cubic RbMnF$_3$(100)/cubic AlSb(100) interface
functional: r²SCAN+rVV10 with HSE06 band edges
valence band lineup (RbMnF$_3$ measured from AlSb): -3.07 eV
conduction band lineup (RbMnF$_3$ measured from AlSb): 0.863 eV

rhombohedral Cs1 Ir1 O8 P2 [R$\bar{3}$, No. 148]
functional: r²SCAN
magnetization: 0.13 T
spin polarization at the Fermi level: -100 %

Ti3N2S [P63/mmc]
functional: r²SCAN
Im ε$_{inter}$ at ħω = 0.5 eV: 113
Im ε$_{inter}$ at ħω = 0.75 eV: 75
Im ε$_{inter}$ at ħω = 1 eV: 57
Im ε$_{inter}$ at ħω = 1.25 eV: 60
Im ε$_{inter}$ at ħω = 1.5 eV: 38
Im ε$_{inter}$ at ħω = 2 eV: 12

PtTe$_2$–monolayer SnSe interface
functional: r²SCAN+rVV10
ideal work of separation (unrelaxed): 0.383 J/m^2
interfacial spacing: 3.23 Å
WF of the contact: 4.39 eV
VL shift on addition of the two-dimensional layer: -0.124 eV

trigonal BiHfSe (bismuth hafnium selenide) [P3m1, No. 156]
functional: r²SCAN+rVV10
bare conduction-electron plasma energy E$_p$: 3.93 eV
lowest unscreened intraband plasma energy over electric-field directions: 0.82 eV
lowest plasmon energy: 17.13 eV
interband transition threshold: 0.72 eV
total solar absorptance of an opaque surface: 47 %
visible light transmittance of a 10 nm film: 34 %

monoclinic K$_2$ScPuO$_4$ (potassium scandium plutonium oxide) [P2/m, No. 10]
functional: r²SCAN
electron effective mass along the b axis: 3.3 m_e
electron effective mass at 5° from the normal to the bc plane: 4.5 m_e
electron effective mass at 5° from the c axis: 9.1 m_e

monoclinic C3 F22 Si8 [C2, No. 5]
functional: rev-vdW-DF2
cell volume per atom: 16 Å^3/atom

2H-WSe$_2$ [P6$_3$/mmc, No. 194], chromium substituting for tungsten (CrW)
functional: HSE06
spectral width of the emission at T = 300 K (e⁻ capture, initial q = 0): 0.23 eV

MgHfIr2 [Fm-3m]
functional: r²SCAN
cell volume per atom: 16 Å^3/atom

cubic HfTcPtAl intermetallic [F$\bar{4}$3m, No. 216]
functional: r²SCAN
mean Bader basin volume V$_{Bader}$ of Hf: 11.9 Å³
mean Bader basin volume V$_{Bader}$ of Tc: 20.2 Å³
mean Bader basin volume V$_{Bader}$ of Pt: 24.2 Å³
mean Bader basin volume V$_{Bader}$ of Al: 6.7 Å³

Cs2ThCl4IBr [Cm]
functional: PET-OMat-S (machine-learned potential)
lowest optical phonon frequency at Γ (imaginary shown as negative): 17.57 1/cm

rhombohedral C5 N3 Zr8 [R$\bar{3}$m, No. 166]
functional: r²SCAN
orbital-resolved DOS at E$_F$ for Zr 4d (eV⁻¹ per Zr atom): 0.31
orbital-resolved DOS at E$_F$ for C 2p (eV⁻¹ per C atom): 0.13
orbital-resolved DOS at E$_F$ for N 2p (eV⁻¹ per N atom): 0.12

La2MgPd3Al4 [P-4m2]
functional: r²SCAN
reflectance at 450 nm: 52 %
reflectance at 550 nm: 56 %
reflectance at 633 nm: 57 %
reflectance at 650 nm: 59 %

Bi2(SeO3)3 [P21/c], (100) surface, ending in O over Se
functional: r²SCAN
surface energy per unit area: 0.2 J/m^2

tetragonal Mg$_2$NaAlTe$_4$ (magnesium sodium aluminum telluride) [I$\bar{4}$2m, No. 121]
functional: GGA-PBEsol
lowest optical phonon frequency at Γ (imaginary shown as negative): 39.04 1/cm
one-third of the trace of the high-frequency dielectric tensor: 5.681
zero-frequency electronic refractive index (directional average): 2.383
birefringence (n$_e$ − n$_o$): 0.022

orthorhombic MgCdS$_2$ (magnesium cadmium sulfide) [Pmn2$_1$, No. 31]
functional: HSE06
calculated direct band gap: 3.06 eV
calculated band gap with SOC: 3.03 eV

Ca2LaRuO6 [P-1]
functional: vdW-DF-cx
maximum site-projected spin moment: 1.889 μ_B

trigonal W$_2$Ru intermetallic [P$\bar{3}$m1, No. 164], constrained to the V$_2$Ru lattice
functional: MACE-MPA-0 (machine-learned potential)
elastic stiffness c44: 110.2 GPa
Poisson's ratio (Hill): 0.385
longitudinal wave velocity of the polycrystalline aggregate: 6.022 km/s
shear sound speed (polycrystalline): 2.609 km/s
elastic Debye temperature θ$_D$: 368.0 K

rhombohedral Hg1 Ni2 O6 Te1 [R3, No. 146]
functional: r²SCAN+U shifted to the HSE06 gap
calculated optical absorption onset relative to E$_g$: 0.52 eV
energy at which direct absorption first reaches 10 per micrometre: 3.89 eV
α$_{direct}$ at λ = 589 nm: 0.00 per μm
photovoltaic efficiency limit of a 0.5 μm film from direct optical transitions: 8.3 %

tetragonal ScNbNi$_2$Sn$_2$ intermetallic [I$\bar{4}$2d, No. 122], (100) slab, slab: large
functional: the study of adsorption in HSE06+D4 (starting from r²SCAN+rVV10's structures)
energy of adsorption of CO from the D4-corrected HSE06 hybrid functional: -2.33 eV

monoclinic S3 Se2 Sr6 Te1 [C2/m, No. 12]
functional: r²SCAN+rVV10
number of electrons in occupied 5s states per Te atom: 1.8
occupied Te 5s band center relative to the valence band maximum: -9.57 eV
number of electrons in occupied 5p states per Te atom: 5.5
occupied Te 5p band center relative to the valence band maximum: -1.10 eV
number of electrons in occupied 4p states per Se atom: 5.5
occupied Se 4p band center relative to the valence band maximum: -1.39 eV

monoclinic B1 K2 Li1 O3 [C2, No. 5], holes
functional: r²SCAN+SOC
remark: The holes are so heavy that they may hop rather than move in bands, which the calculation assumes
thermopower at 600 K for a doping level of 1e+18 cm⁻³: 822 μV K⁻¹
thermopower at 600 K for a doping level of 1e+19 cm⁻³: 624 μV K⁻¹
thermopower at 600 K for a doping level of 1e+20 cm⁻³: 425 μV K⁻¹
thermopower at 600 K for a doping level of 1e+21 cm⁻³: 223 μV K⁻¹

YP2O7 [Pa-3]
functional: r²SCAN
Y-site V$_{zz}$: 1.00 ×10²¹ V/m²
asymmetry parameter η of the Y EFG tensor: 0.00
P-site V$_{zz}$: 5.75 ×10²¹ V/m²
asymmetry parameter η of the P EFG tensor: 0.00

Pb2SnO4 [I4/mmm], at 3 GPa
functional: GGA-PBEsol
directionally averaged hole effective mass (harmonic mean): 0.642 m_e
median of the optical transition energies: 5.376 eV

tetragonal LaCoNiAs$_2$ (lanthanum cobalt nickel arsenide) [P4/nmm, No. 129]
functional: r²SCAN
ω$_p$: 3.9 eV
root-mean-square Fermi velocity: 0.44 ×10⁶ m/s
logarithmic average phonon frequency ω$_{log}$: 13 meV
Allen–Dynes root-mean-square phonon frequency ω$_2$: 16 meV
λ⟨(ħω)²⟩: 120 meV²
median phonon energy weighted by α²F(ω)/ω: 11 meV

hcp Er(0001)/cubic LaPt$_2$(111)
functional: r²SCAN+rVV10
work of separation: 2.99 J/m^2
minimum interfacial distance: 2.69 Å
contact potential difference (CPD): -0.527 eV

orthorhombic LuNiAl$_2$ intermetallic [Cmcm, No. 63]
functional: r²SCAN
reflectance at 450 nm: 55 %
reflectance at 550 nm: 53 %
reflectance at 633 nm: 57 %
reflectance at 650 nm: 58 %

GeAs4Se8 [F-43m]
functional: r²SCAN+rVV10
incompressibility: 40 GPa

cubic CoSe2 [Pa-3]
functional: HSEsol
cell volume per atom: 17 Å^3/atom
measured: volume = 16.76 Å³/atom (diffraction)

tetragonal ScZrBi intermetallic [I4/mmm, No. 139]
functional: r²SCAN+SOC
cell volume per atom: 24 Å^3/atom

monoclinic C2 Cl4 S2 [P2$_1$/c, No. 14], under 6 GPa pressure
functional: HSE06+D3(BJ)
calculated band gap E$_g$: 4.0 eV

K2MnF4 [I4/mmm]
functional: r²SCAN+U and HSE06
electronic part of the relative permittivity (ε$_{el}$): 2.02
ionic permittivity: 8.31
n: 1.42
birefringence: 0.007
reflectance R (hν < E$_g$): 0.030
high-frequency polarizability α$_∞$: 6.97 Å³ per formula unit
measured: size of the birefringence = 0.0042 (at 632.8 nm, 300 K)